1. rocksalt hafnium carbide: r2SCAN free-carrier plasma energy without interband screening 3.68 eV, lowest-energy plasmon 16.40 eV, solar absorptance of an opaque sample 52 %, VLT (10 nm film) 33 %, absorptive part ε_2 of the interband dielectric function averaged from 800 to 2500 nm 24
2. CaLa2Sn9 (P4/mmm): r2SCAN plasma frequency ω_p 6.11 eV, root mean square (RMS) electron velocity on the Fermi surface 8.64 ×10⁵ m/s, ρ·λ 12.4 ×10⁻¹⁶ Ω m², min. plasma freq. 6.03 eV, max. plasma freq. 6.25 eV, product of bulk resistivity and mean free path (ρ_0λ) along the optimal axis 11.8 ×10⁻¹⁶ Ω m²
3. Sc3Rh2Zn (P4/mmm): PBEsol volume 16.8 A^3/atom
4. Rb2CrCl4 (I4/mmm): r2SCAN lowest ω_opt(Γ) (< 0 if imaginary) 56.03 cm^-1
5. tetragonal Y6Co4NiPd (I4/mmm), -1.2% uniaxial strain along [100]: PET-OMat-S (machine-learned potential) lowest ω_opt(Γ) (< 0 if imaginary) 63.27 cm^-1
6. amorphous Ag0.19Ge0.3Te0.51: r²SCAN+rVV10 (remark: a learned potential made the glass; this method failed its lab check; its conductivities tend to be low) 600 K thermal conductivity by the Allen-Feldman (AF) method 0.167 W m-1 K-1
7. trigonal FeCoRuGe (P3m1), P3m1 order with 33% unlike pairs: PBEsol magnetic moment 1.18 μ_B/atom [experiment: FeCoRuGe (F-43m): saturation moment per atom 1.25 μB (5 K, isothermal magnetisation)]
8. CsYBeTe3 (Cmcm): r²SCAN+rVV10 shifted to the HSE06 gap computed absorption edge offset above E_g 0.13 eV, energy at which direct absorption first reaches 10 per micrometre 3.25 eV, 589 nm absorption coefficient due to k-conserving transitions 0.55 per μm, η_max of an ideal 0.5 μm thick solar cell (direct transitions only) 17.8 %
9. beta-NbNO, +1% biaxial strain in the (010) plane: PBEsol lowest ω_opt(Γ) (< 0 if imaginary) 155.5 cm^-1, mean electronic dielectric constant ε_∞ 10.61, n_avg (long-wavelength limit, mean over directions) 3.258
10. rhombohedral AgRuO3 (R-3c): r2SCAN maximum integrated spin magnetization within an atomic sphere 1.35 μB, ΔE (lowest non-altermagnetic order minus lowest altermagnetic order) -98 meV per magnetic atom
11. orthorhombic neodymium orthoborate (NdBO3) (Pnma), at 300 K: r2SCAN 100 × F_cubic/F_harmonic at classical thermal displacements 13, four-phonon percentage of the total scattering rate of heat-carrying phonons 7, percentage contribution of tunneling to thermal conductivity 9
12. BaTe2O6 (Cmcm): r2SCAN √⟨u²⟩ per Cartesian component for Ba at 0 K 0.044 angstrom, √⟨u²⟩ per Cartesian component for Te at 0 K 0.031 angstrom, √⟨u²⟩ per Cartesian component for O at 0 K 0.060 angstrom
13. monoclinic BeZnCd4Se6 (Cm): PBEsol (remark: doubtful) total (electronic + ionic) dielectric constant 10.5
14. orthorhombic Sc3BO6 (Cmc2_1): r2SCAN longitudinal piezoelectric e constant maximised over direction 0.99 C/m², maximum longitudinal piezoelectric strain constant 4.8 pC/N, maximum shear piezoelectric response d_shear 8.1 pC/N, absolute hydrostatic piezoelectric constant d_h 4.9 pC/N, max. longitudinal piezo voltage constant g 33.5 mV m/N, max. coupling kt² 2.4 %
15. orthorhombic Sr2TlN (Cmcm): r²SCAN+rVV10 formation energy -0.66 eV/atom
16. rhombohedral TmNpO4 (R-3m): HSE06 (remark: 4f levels left out) computed band gap E_g 2.56 eV